Calculations on Ni3 Sn4 in C2/m with r2SCAN meta-GGA yield a relative volume increase due to zero-point motion of 0.45 % of volume, an average atomic volume at 300 K of 17.98 Å³/atom, a mass density at 300 K of 8.59 g/cm³, a bulk modulus without zero-point or thermal effects of 111 GPa, a modulus of hydrostatic compression at a temperature of 0 K of 109 GPa and a modulus of hydrostatic compression at a temperature of 300 K of 104 GPa. As measured, it has a volume of 17.86 Å³/atom (diffraction) and a density of 8.65 g/cm³ (298 K).
With r2SCAN meta-GGA, we obtain for zirconium monogermanide in Pnma a relative volume increase due to zero-point motion of 0.38 % of volume, an average atomic volume at 300 K of 18.98 Å³/atom, a mass density at 300 K of 7.17 g/cm³, a bulk modulus without zero-point or thermal effects of 131 GPa, a modulus of hydrostatic compression at a temperature of 0 K of 129 GPa and a modulus of hydrostatic compression at a temperature of 300 K of 126 GPa.